Task: estimate the r2SCAN+rVV10 result for InTe2 (Cmcm).
Answer: energy above hull 67 meV/atom, cohesive energy 2.84 eV/atom, states at Fermi level 0.25 per eV per atom, unenhanced Sommerfeld coefficient 1.80 mJ/(mol K²), density 6.65 g/cm³ and formation energy with spin-orbit coupling -0.288 eV/atom

Task: estimate the r2SCAN, harmonic result for RhLuO3 (Pnma, orthorhombic).
Answer: ratio of the lowest phonon gap's upper edge to its lower (1 if there is no gap) by r2SCAN 1.02, zero-point energy by r2SCAN 64.5 meV per atom and vibrational entropy at 298 K by r2SCAN 104.5 J/(mol K)

Q: What does r2SCAN+rVV10 give for Bi2TeS2 (R3m)?
A: The vibrational entropy (50 K) is 40.5 J/(mol K), the vibrational entropy (100 K) is 94.0 J/(mol K), the vibrational entropy (200 K) is 168.0 J/(mol K), the vibrational entropy (298 K) is 215.5 J/(mol K), the vibrational entropy (600 K) is 301.0 J/(mol K) and the vibrational entropy (1000 K) is 364.5 J/(mol K).

Task: estimate the r2SCAN+rVV10 result for Ga2TeS2 (Cc).
Answer: isochoric heat capacity (50 K) 38.5 J/(mol K), isochoric heat capacity (100 K) 73.0 J/(mol K), isochoric heat capacity (200 K) 104.0 J/(mol K), isochoric heat capacity (298 K) 114.0 J/(mol K), isochoric heat capacity (600 K) 122.0 J/(mol K) and isochoric heat capacity (1000 K) 123.5 J/(mol K)

Q: What does r2SCAN+rVV10, harmonic give for InCd6Sb4I3 (R3, rhombohedral)?
A: The ratio of the lowest phonon gap's upper edge to its lower (1 if there is no gap) by r2SCAN is 1.09, the zero-point energy by r2SCAN is 17.5 meV per atom and the vibrational entropy at 298 K by r2SCAN is 708 J/(mol K).

Task: estimate the r2SCAN+rVV10 result for Ba3Cd2Sb4 (C2/m).
Answer: energy above hull 0.0 meV/atom, cohesive energy 3.24 eV/atom, states at Fermi level 0.11 per eV per atom, unenhanced Sommerfeld coefficient 2.34 mJ/(mol K²), density 5.96 g/cm³ and formation energy with spin-orbit coupling -0.967 eV/atom

Task: estimate the DFT-r2SCAN result for SrBaSiO4 (P2_12_12_1, orthorhombic).
Answer: vibrational entropy (50 K) 14.0 J/(mol K), vibrational entropy (100 K) 49.0 J/(mol K), vibrational entropy (200 K) 112.7 J/(mol K), vibrational entropy (298 K) 161.0 J/(mol K), vibrational entropy (600 K) 263.9 J/(mol K) and vibrational entropy (1000 K) 347.9 J/(mol K)

Q: What does r2SCAN+rVV10 give for Sr3ScP3 (Pnma)?
A: The isochoric heat capacity (50 K) is 50.4 J/(mol K), the isochoric heat capacity (100 K) is 107.1 J/(mol K), the isochoric heat capacity (200 K) is 150.5 J/(mol K), the isochoric heat capacity (298 K) is 163.1 J/(mol K), the isochoric heat capacity (600 K) is 171.5 J/(mol K) and the isochoric heat capacity (1000 K) is 173.6 J/(mol K).

Q: What does PBEsol+DMFT give for Al2Ti2C3 (C2/m, monoclinic) (sheared by +6.75% between the [001] and [010] axes)?
A: The electronic heat capacity coefficient γ is 6.202 mJ/(mol K²).

Q: What does r2SCAN+U, quasi-harmonic to first order, at constant pressure, with the electrons' part, if any give for wolframite-type manganese molybdate (MnMoO4) (P2/c, monoclinic)?
A: The heat capacity at constant pressure at 300 K by r2SCAN+U is 114.0 J/(mol K).
Experimentally, MnMoO4 (C2/m) has a heat capacity of 124.1 J/(mol K) (298 K).

Task: estimate the PBEsol+DMFT result for RuPtAl2 (Pmmm) (P4/mmm order with 33% unlike pairs).
Answer: electronic heat capacity coefficient γ 2.004 mJ/(mol K²)

Q: What does DFT-r2SCAN give for LaRhPdAl2 (P4/nmm)?
A: The energy above hull is 35 meV/atom, the cohesive energy is 5.07 eV/atom, the states at Fermi level is 0.50 per eV per atom, the unenhanced Sommerfeld coefficient is 5.85 mJ/(mol K²) and the density is 6.94 g/cm³.

Task: estimate the PBEsol+DMFT result for VIrCo (P63/mmc).
Answer: electronic heat capacity coefficient γ 5.994 mJ/(mol K²)

Q: What does r2SCAN+rVV10 give for a-Ti0.22Te0.78O2 (remark: a learned potential made the glass)?
A: The vibrational entropy at 300 K is 2.72 k_B per atom and the zero-point energy is 64.1 meV/atom.

Task: estimate the DFT-r2SCAN result for AgCu3O4 (P42/m).
Answer: vibrational entropy (50 K) 17.6 J/(mol K), vibrational entropy (100 K) 53.6 J/(mol K), vibrational entropy (200 K) 124.8 J/(mol K), vibrational entropy (298 K) 183.2 J/(mol K), vibrational entropy (600 K) 307.2 J/(mol K) and vibrational entropy (1000 K) 404.8 J/(mol K)

Q: What does r2SCAN+rVV10 give for GaCdAgTe3 (Cm, monoclinic)?
A: The isochoric heat capacity (50 K) is 75.0 J/(mol K), the isochoric heat capacity (100 K) is 118.2 J/(mol K), the isochoric heat capacity (200 K) is 140.4 J/(mol K), the isochoric heat capacity (298 K) is 145.2 J/(mol K), the isochoric heat capacity (600 K) is 148.8 J/(mol K) and the isochoric heat capacity (1000 K) is 149.4 J/(mol K).

Task: estimate the DFT-r2SCAN result for Cu5PdNi2 (C2/m, monoclinic).
Answer: energy above hull 74 meV/atom, cohesive energy 4.09 eV/atom, states at Fermi level 0.58 per eV per atom, unenhanced Sommerfeld coefficient 10.88 mJ/(mol K²) and density 9.67 g/cm³

Task: estimate the DFT-r2SCAN result for Mo15Se19 (P63/m).
Answer: energy above hull 47 meV/atom, cohesive energy 4.48 eV/atom, states at Fermi level 0.50 per eV per atom, unenhanced Sommerfeld coefficient 39.8 mJ/(mol K²) and density 6.17 g/cm³

Task: estimate the PET-OMAD-S (machine-learned potential) result for rutile tin dioxide (SnO2).
Answer: mean linear thermal expansion coefficient at 300 K 4.070 10⁻⁶/K, mean Grüneisen parameter at 300 K 0.848, heat capacity at constant pressure at 300 K 56.88 J/(mol K) and entropy at 298.15 K 55.95 J/(mol K)
Measurements on SnO2 (P42/mnm) find a linear thermal expansion coefficient of 3.76 10⁻⁶/K (293 to 973 K, mean), a Grüneisen parameter of 0.892 (rutile, 298 K, thermodynamic, from measured expansion, bulk modulus and heat capacity), a heat capacity of 52.59 J/(mol K) (298.15 K, evaluated compilation) and a standard entropy of 49 J/(mol K) (298 K).

Task: estimate the DFT-r2SCAN result for AuNi5Se8 (F-43m, cubic).
Answer: energy above hull 35 meV/atom, cohesive energy 3.64 eV/atom, states at Fermi level 0.54 per eV per atom, unenhanced Sommerfeld coefficient 17.8 mJ/(mol K²), density 7.11 g/cm³ and formation energy with spin-orbit coupling -0.295 eV/atom

Task: estimate the PET-OMat, by thermodynamic integration result for Ti2Ni3Si (P63/mmc).
Answer: melting point by a universal potential 1334 K, heat of fusion by a universal potential 107.4 kJ/mol and change of volume on melting by a universal potential 4.0 %

Task: estimate the DFT-r2SCAN result for Pd3Pt12Zn (P4/mmm).
Answer: energy above hull 2 meV/atom, cohesive energy 5.24 eV/atom, states at Fermi level 1.33 per eV per atom, unenhanced Sommerfeld coefficient 50.1 mJ/(mol K²), density 18.78 g/cm³ and formation energy with spin-orbit coupling -0.117 eV/atom

Task: estimate the DFT-r2SCAN result for SrMgPt2Ga2 (P-3m1).
Answer: energy above hull 0.0 meV/atom, cohesive energy 4.31 eV/atom, states at Fermi level 0.38 per eV per atom, unenhanced Sommerfeld coefficient 5.40 mJ/(mol K²), density 8.80 g/cm³ and formation energy with spin-orbit coupling -0.866 eV/atom

Q: What does DFT-r2SCAN give for cesium tetrafluorobromate (CsBrF4) (Immm, orthorhombic)?
A: The isochoric heat capacity (50 K) is 58.2 J/(mol K), the isochoric heat capacity (100 K) is 90.0 J/(mol K), the isochoric heat capacity (200 K) is 120.6 J/(mol K), the isochoric heat capacity (298 K) is 133.8 J/(mol K), the isochoric heat capacity (600 K) is 145.2 J/(mol K) and the isochoric heat capacity (1000 K) is 148.2 J/(mol K).